Simulation summary

compound, symmetry, system, theory, remark, result, observed
cubic BaPt4Ge12, "Im-3, cubic", -, DFT (r2SCAN), -, ΔEf -0.37 eV atom⁻¹, -
orthorhombic Sc11Mg9Zn4, "Cmmm, orthorhombic", -, DFT (r2SCAN), -, Bader volume averaged over Sc sites 16.3 Å^3; Bader volume averaged over Mg sites 20.8 Å^3; Bader volume averaged over Zn sites 35.8 Å^3, -
monoclinic ZrO2, P21/c, Ta on Zr's site next to a vacancy of Zr, PBE0, the host may rearrange around Ta_Zr–v_Zr(0); the host may rearrange around v_Zr(-1); v_Zr can rearrange into a lower defect, pairing energy (positive = bound) for Ta_Zr[+] + V_Zr[-] ⇌ (Ta_Zr-V_Zr)[0] 0.46 eV, -
tetragonal Tl2CuNiF6, "P4/mmm, tetragonal", -, r²SCAN+U, -, n-type DOS effective mass 4.1 m_0; Nc at 300 K 2.1e+20 cm^-3; ΔE to next CB (same spin) 3.51 eV; effective mass of holes 1.5 m_0; hole DOS mass mdh 3.0 m_0; VB effective density of states at 300 K 1.3e+20 cm^-3, -
orthorhombic Ba2SrBi2, "Cmc2_1, orthorhombic", -, r²SCAN with spin–orbit coupling, "The undoped crystal's own electrons and holes change the coefficient by 10 μV/K or more up to 10¹⁹ per cm³ at 900 K, and the second set's often at heavier doping and lower temperature too. Those values hang on the gap, and on giving electrons and holes the same relaxation time. r2SCAN usually makes a gap too narrow. HSE06 gives these bands a gap of 0.88 eV", "S (undoped, τ ∝ 1/DOS, 600 K) -548 uV/K; S (undoped, τ ∝ 1/DOS, 900 K) -398 uV/K", -
monoclinic PdAg, "P2_1/m, monoclinic", -, DFT (PBEsol), -, transverse acoustic velocity vT in polycrystalline form 2.047 km/s; ΘD (elastic) 275.0 K, -
tetragonal TiIr2Zn, "P4/mmm, tetragonal", -, DFT (r2SCAN), -, total DOS at the Fermi energy calculated with SOC 0.33 per eV per atom; E_coh (SOC) 5.47 eV atom⁻¹, -
trigonal ScTa2S6, "P-31m, trigonal", (0001) slab, r²SCAN+rVV10, -, E_vac − EF 5.39 eV, -
tetragonal LaAuAg, "I4mm, tetragonal", -, MACE-MPA-0 (machine-learned potential), -, Voigt–Reuss–Hill shear modulus 10.06 GPa; Young's modulus E in the Hill approximation 28.65 GPa; elastic stiffness coefficient c11 76.30 GPa; elastic stiffness coefficient c12 42.36 GPa; elastic stiffness coefficient c13 56.00 GPa; elastic stiffness coefficient c33 123.8 GPa, -
bcc W, -, diffusion of the Ru_W-V_W complex, DFT (r2SCAN), -, migration barrier for 3D percolation 1.86 eV; energy of the highest-lying transition state in which the impurity atom moves 1.50 eV; diffusion activation energy 5.03 eV; formation energy ΔEf per vacancy 3.67 eV; binding energy of the solute-vacancy pair (positive when bound) 0.50 eV, "W (α, Im-3m): activation energy of diffusion = 391.5 kJ/mol (for Ru, 1573 to 2298 K, interdiffusion at 5 at.% Ru, from highest temperatures)"
AuCoP, F-43m, -, hybrid DFT (HSE06), -, ΔEf -0.02 eV atom⁻¹, -
KNd(SO4)2, P-1, -, DFT (r2SCAN), -, average Bader charge of K 0.90 e; average Bader charge of Nd 2.39 e; average Bader charge of S 4.09 e; average Bader charge of O -1.43 e, -
tetragonal NbPd12Cu3, "P4/mmm, tetragonal", -, DFT (r2SCAN), -, nearest-neighbour bond length d(Pd–Cu) 2.70 angstrom; nearest-neighbour Pd–Pd distance 2.70 angstrom; nearest-neighbour bond length d(Nb–Pd) 2.74 angstrom, -
hexagonal YbHgSn, "P6_3mc, hexagonal", conduction electrons, r²SCAN with spin–orbit coupling, "The undoped crystal's own electrons and holes change the coefficient by 10 μV/K or more up to 10²¹ per cm³ at 300 K, up to 10²¹ at 600 K and up to 10²¹ at 900 K, and the second set's often at heavier doping and lower temperature too. Those values hang on the overlap, and on giving electrons and holes the same relaxation time. r2SCAN can close a real gap", absolute Seebeck coefficient S(T = 600 K) at doping level N = 1e+18 cm⁻³ -70 uV/K; absolute Seebeck coefficient S(T = 600 K) at doping level N = 1e+19 cm⁻³ -70 uV/K; absolute Seebeck coefficient S(T = 600 K) at doping level N = 1e+20 cm⁻³ -69 uV/K; absolute Seebeck coefficient S(T = 600 K) at doping level N = 1e+21 cm⁻³ -60 uV/K, -
tetragonal K3Au2I, "P4/mmm, tetragonal", -, DFT (PBEsol), -, Voigt–Reuss–Hill shear modulus 8.39 GPa; Young's modulus E in the Hill approximation 21.55 GPa; elastic stiffness coefficient c11 30.03 GPa; elastic stiffness coefficient c12 6.70 GPa; elastic stiffness coefficient c13 12.46 GPa; elastic stiffness coefficient c33 26.60 GPa, -
gillespite-type CaCrSi4O10, -, for T = 300 K, r²SCAN+U, -, frequency below which phonons contribute 50% of κL in 100 nm grains 121 1/cm, -
triclinic C28H30O2S2, "P-1, triclinic", at a pressure of 4 GPa, r²SCAN+D3(BJ), -, unit-cell edge length a 4.555 angstrom; length of lattice vector b 7.468 angstrom; c-axis length 14.26 angstrom; mass per unit volume 1.601 g/cc; nearest-neighbor distance averaged over all atoms 1.163 angstrom; shortest C–X distance (X in the first shell) 1.077 angstrom, "C28H30O2S2 (P-1): a = 5.118, b = 7.873, c = 15.815 Å (single crystal, 293 K, single-crystal X-ray diffraction, on the paper's own axes)"
orthorhombic ZnBeSe2, "Pmn2_1, orthorhombic", -, DFT (r2SCAN), -, rms displacement of Se along the a axis at 298 K 0.086 angstrom; root-mean-square displacement of selenium atoms along b at 298 K 0.083 angstrom; rms thermal displacement of Se atoms parallel to c at 298 K 0.084 angstrom, -
orthorhombic CsPbPSe4, "Pnma, orthorhombic", -, r²SCAN+rVV10, elastically unstable, elastic tensor component C44 -2.3 GPa; elastic tensor component C55 4.5 GPa; elastic tensor component C66 9.2 GPa, -
rhombohedral FePt, "R-3m, rhombohedral", -, r²SCAN+SOC, -, computed energy gap 0.00 eV, "FePt (P4/mmm): band gap = 0 eV (metallic, no gap)"
Rh4Pd, Immm, -, DFT (r2SCAN), -, cell volume per atom 13.9 Å³ per atom, -
Ti2NiPt2CuAl2, P-4m2, -, DFT (r2SCAN), -, ΔEf -0.80 eV atom⁻¹, -
CoNiZn2, I4/mmm, -, DFT (r2SCAN), -, unscreened Drude plasma energy 3.91 eV; minimum unscreened plasma energy over polarizations 3.40 eV; ħω of the lowest plasmon 14.58 eV; Q_LSP (−ε′/ε″) at 633 nm 0.44; opaque-surface solar absorptance α_sol 39 %; T_lum (film thickness 10 nm) 29 %, -
Mn2CoInC, P4/mmm, -, DFT (r2SCAN), -, bulk elastic modulus 149 GPa, -
AuSi4Sb2, C2/m, "+2% biaxial strain in the (001) plane, other dimensions held", DFT (PBEsol), -, D(E) averaged from about 0.2 eV below to about 0.2 eV above EF 0.395 states/eV per atom; energy difference ΔE with respect to the unstrained lattice 9.673 meV/atom; ⟨σ∥⟩ (tension positive) 3.427 GPa, -
zinc-blende GaP, F-43m, N on P's site next to a vacancy of Ga, hybrid DFT (HSE06), N_P–v_Ga can rearrange into a lower defect; shallow levels aren't counted, most positive stable charge state 0 e; lowest stable charge state -3 e, -
orthorhombic Sm2Ni3Si5, "Ibam, orthorhombic", -, DFT (r2SCAN), -, ε2 at 0.5 eV excluding the intraband (Drude) term 65; ε2 at 0.75 eV excluding the intraband (Drude) term 44; ε2 at 1 eV excluding the intraband (Drude) term 38; ε2 at 1.25 eV excluding the intraband (Drude) term 28; ε2 at 1.5 eV excluding the intraband (Drude) term 21; ε2 at 2 eV excluding the intraband (Drude) term 18, -
monoclinic CdGeSbP, "Cc, monoclinic", -, r²SCAN+rVV10, -, ΔEf -0.05 eV atom⁻¹, -
monoclinic C6H2KN3O7, "P2_1/m, monoclinic", -, r²SCAN+rVV10, -, N 2p orbital occupancy per atom 1.8; centre of gravity of the occupied N 2p states with respect to the top of the valence band -7.92 eV; H 1s orbital occupancy per atom 0.6; centre of gravity of the occupied H 1s states with respect to the top of the valence band -6.12 eV, -
orthorhombic Y2TeSe2, "Immm, orthorhombic", for T = 300 K, r²SCAN+rVV10, -, a-axis lattice thermal conductivity of a single 100 nm grain 3.8 W/m·K; phonon thermal conductivity in the b direction inside one 100 nm grain 4.2 W/m·K; phonon thermal conductivity in the c direction inside one 100 nm grain 1.8 W/m·K, -
monoclinic NaCa2IO6, "P2_1/c, monoclinic", "F replacing O, Wyckoff position 4e at (0.26, 0.73, 0.43)", r²SCAN with HSE06 band edges, -, "zero-phonon line for hole capture in charge state 0 3.00 eV; Franck–Condon shift for hole capture at charge 0 1.50 eV; avg. phonon energy (h⁺ capture at q = 0) 58 meV; lower limit on the Huang–Rhys factor for hole capture by a center of charge 0 25.8; classical barrier for nonradiative hole capture in charge state 0 0.37 eV; Eem (radiative h⁺ capture, initial charge 0) 1.50 eV", -
InBi deposited on InAlP2(001), -, -, r²SCAN with HSE06 band edges, this method failed its lab check, n-type Schottky barrier height 1.36 eV; p-type Schottky barrier height 0.87 eV, -